Computed values

compound  space group  system  method  remark  result  experiment
trigonal Bi$_2$Sn$_2$S$_5$  No. 164  -  r2SCAN+rVV10  -  m$_e$* (∥ ab) 0.19 m_0  -
orthorhombic TmAsS  No. 62  -  DFT (r2SCAN)  -  −ε′/ε″ (633 nm) 0.12; total solar absorptance of an opaque surface 51 %; width of the energy range where the principal components of Re ε differ in sign 0.00 eV; ⟨ε$_2$^inter⟩ (800–2500 nm) 32  -
R-3m Pt2Te3(0001) on Pm-3m TiTc(110)  -  -  r2SCAN+rVV10  -  W$_{sep}$ 2.02 J m-2; shortest interfacial contact distance 2.58 Å; work function of Pt$_2$Te$_3$ minus that of TiTc -0.01 eV  -
monoclinic Sr$_2$HfPtO$_6$  No. 12  -1.5% (001) biaxial strain  DFT (PBEsol)  -  lowest zone-centre optic mode frequency (negative when imaginary) 74.76 cm⁻¹; mean electronic dielectric constant ε$_∞$ 5.620; long-wavelength refractive index n$_∞$ averaged over polarisation directions 2.371  -
K2Ni2(SO4)3  P213  -  hybrid DFT (HSE06)  -  calculated band-gap energy 5.54 eV  -
SrAgP  P63/mmc  Cs substituting for Sr, 1 in 18  DFT (PBEsol)  doubtful  substitutional energy 2.11 eV  -
rhombohedral BaGa$_2$Sb$_2$O$_7$  No. 155  electrons  r2SCAN + SOC  -  Seebeck coefficient S at T = 900 K and doping concentration 1e+18 cm⁻³ -703 uV/K; Seebeck coefficient S at T = 900 K and doping concentration 1e+19 cm⁻³ -505 uV/K; Seebeck coefficient S at T = 900 K and doping concentration 1e+20 cm⁻³ -306 uV/K; Seebeck coefficient S at T = 900 K and doping concentration 1e+21 cm⁻³ -109 uV/K  -
monoclinic Sr$_2$(C$_2$HO$_4$)$_2$(C$_2$O$_4$)·2H$_2$O  No. 14  -  r2SCAN+rVV10  -  average Bader volume of Sr 16.6 Å^3; average Bader volume of H 1.5 Å^3; average Bader volume of C 5.1 Å^3; average Bader volume of O 16.1 Å^3  -
tetragonal Mn$_5$SiB$_2$  No. 140  B and Si on each other's sites, charge: 0  DFT (r2SCAN)  -  site-exchange energy for two neighboring atoms 1.58 eV  -
K2MnNb6Cl18  R-3  -  r2SCAN+U  -  shear modulus 17.5 GPa; E 43.8 GPa; Poisson's coefficient ν 0.25; mass per unit volume 3.54 g/cm³; hydrostatic bulk modulus 28.8 GPa; universal anisotropy factor A$_U$ 0.21  -
orthorhombic CoAu$_2$Zn$_8$  No. 71  -  DFT (r2SCAN)  -  zz component of the Co electric-field-gradient tensor in its principal axis system -3.83 ×10²¹ V/m²; abs(C$_Q$) for Co 38.9 MHz; maximum cobalt nuclear quadrupole resonance (NQR) frequency 7.85 MHz  -
Bi3SbTe6  P21/m  Te vacancy, site 2e at 0.75 0.25 0.22, in the growth that favours it most  r2SCAN+rVV10 with HSE06 band edges  further charges may be stable  defect formation energy at mid-gap 0.73 eV  -
Cu2AlBSe4  I-4  temperature: 300  Boltzmann equation in PET-MAD, on a structure that the potential relaxed and DFT didn't  -  off-diagonal share of the lattice thermal conductivity at room temperature in an MLIP-based BTE calculation 2.87 %; four-phonon scattering rate normalized to the total rate for heat-carrying phonons at room temperature (BTE with MLP force constants) 9.1 %; Λ at κ$_{cum}$/κ$_L$ = 0.5 (MLP-based phonon BTE, 300 K) 110.6 nm; BTE-calculated a-axis lattice thermal conductivity κ$_L$ at room temperature using a machine learning potential (MLP) 4.63 W m⁻¹ K⁻¹; κ$_L$ along b at room temperature (BTE, MLIP) 4.63 W m⁻¹ K⁻¹; c-axis lattice thermal conductivity at room temperature from the Boltzmann transport equation with a machine-learned potential 5.30 W m⁻¹ K⁻¹  -
orthorhombic MoF$_6$ (molybdenum hexafluoride)  No. 62  +0.75% uniaxial strain parallel to [001]  r2SCAN+D3(BJ)  doubtful: the pseudopotential, basis or grid may have caused an error  volume 13.5 Å3/atom  unstrained MoF6 (Pnma): volume 14.16 Å³/atom (diffraction)
rhombohedral KNaPbHgCl$_6$  No. 146  -  DFT (PBEsol)  -  formation energy -1.31 eV/atom  -
trigonal AcCrMoO$_6$  No. 149  -  hybrid DFT (HSE06)  -  calculated band-gap energy 2.56 eV  -
tetragonal In$_3$Se$_4$  No. 121  -  r2SCAN+rVV10  -  formation energy -0.57 eV/atom  -
hexagonal CaCo$_3$Rh$_3$As$_4$  No. 187  -  DFT (r2SCAN)  -  abs(C$_Q$) for Co 11.7 MHz; maximum cobalt nuclear quadrupole resonance (NQR) frequency 2.48 MHz; zz component of the Rh electric-field-gradient tensor in its principal axis system -5.12 ×10²¹ V/m²; rhodium electric field gradient (EFG) asymmetry parameter 0.50  -
monoclinic Rb$_3$AcBi$_2$S$_6$  No. 12  -  r2SCAN+rVV10  -  m$_h$ at 3° to [100] 1.6 m_0; effective mass of holes in the b direction 1.8 m_0; effective mass of holes at 3° to the ab-plane normal 32 m_0  -
K2InMoF6  Pmmn  -  r2SCAN+U+rVV10  -  volume 19.3 Å3/atom  -
1L-WSi$_2$N$_4$/Ti(0001)  -  -  r2SCAN+rVV10 with HSE06 band edges  this method failed a lab check: a barrier's change between two contacts, against spectra  electron Schottky barrier 0.777 eV; hole Schottky barrier 1.92 eV  -
monoclinic BiRe$_2$O$_6$  No. 15  -  r2SCAN + SOC  The undoped crystal's own electrons and holes change the coefficient by 10 μV/K or more up to 10²¹ per cm³ at 300 K, up to 10²¹ at 600 K and up to 10²¹ at 900 K, and the second set's often at heavier doping and lower temperature too. Those values, of which some even have their sign reversed, hang on the overlap, and on giving electrons and holes the same relaxation time. r2SCAN can close a real gap. HSE06 gives these bands no gap  thermoelectric power of the undoped crystal at room temperature with density-of-states scattering 4 uV/K; thermoelectric power of the undoped crystal at 600 K with density-of-states scattering 15 uV/K; thermoelectric power of the undoped crystal at 900 K with density-of-states scattering 29 uV/K  -
trigonal YSiTe$_3$  No. 162  holes  HSE06 + SOC  -  maximum PF/τ at room temperature 7.6 ×10¹⁰ W/(m K² s); maximum PF/τ at 600 K 22 ×10¹⁰ W/(m K² s); maximum PF/τ at 900 K 33 ×10¹⁰ W/(m K² s)  -
orthorhombic IrRhSi$_2$  No. 31  (2+2) SL  SG4  -  volume 13.7 Å3/atom  -
BaCoGa  P21/m  -  r2SCAN + SOC  -  Co orbital moment for magnetization along the b axis 0.070 μB  -
trigonal NiPtCrO$_6$  No. 163  -  r2SCAN+U  -  Ni 3d PDOS at E$_F$ (states/eV/Ni atom) 0.22; Pt 5d PDOS at E$_F$ (states/eV/Pt atom) 0.31; Cr 3d PDOS at E$_F$ (states/eV/Cr atom) 0.62; O 2p PDOS at E$_F$ (states/eV/O atom) 0.29  -
orthorhombic InNb$_2$F$_{11}$  No. 72  -  hybrid DFT (HSE06)  -  calculated E$_g$^dir 3.28 eV; calculated band gap with SOC 3.25 eV  -
orthorhombic Rb$_2$SnAs$_2$  No. 72  119Sn Mössbauer spectrum  r2SCAN+rVV10  -  δ(Sn) relative to CaSnO$_3$ or SnO$_2$ 1.72 mm/s; Mössbauer quadrupole splitting of tin 0.04 mm/s; zz component of the Sn electric-field-gradient tensor in its principal axis system -0.51 ×10²¹ V/m²; tin electric field gradient (EFG) asymmetry parameter 0.56  -
monoclinic Bi$_2$Mo$_3$O$_{12}$ (dibismuth trimolybdenum dodecaoxide)  No. 14  nitrogen dopant on an oxygen site, 4e (0.38, 0.21, 0.43)  hybrid DFT (HSE06)  further charges may be stable  (3+/1-) level relative to the valence band maximum 1.48 eV; (3+/1-) level's depth below the conduction band minimum 2.21 eV  -
BaCu2Zn2  C2/c  -  DFT (r2SCAN)  -  Drude plasma frequency 3.56 eV; r.m.s. Fermi speed 4.59 ×10⁵ m/s; bulk resistivity × electron mean free path 19.1 ×10⁻¹⁶ Ω m²; smallest principal plasma frequency 3.44 eV; largest principal plasma frequency 3.74 eV; resistivity–mean free path product along the best axis 17.7 ×10⁻¹⁶ Ω m²  -
Ni2B  Pnma  -  DFT (r2SCAN)  -  Ni 3d PDOS at E$_F$ (states/eV/Ni atom) 0.63; B 2p PDOS at E$_F$ (states/eV/B atom) 0.26  -
triclinic Zn$_3$Ga$_{12}$Al  No. 2  -  DFT (r2SCAN)  -  average Bader volume of Zn 15.9 Å^3; average Bader volume of Ga 18.2 Å^3; average Bader volume of Al 13.9 Å^3  -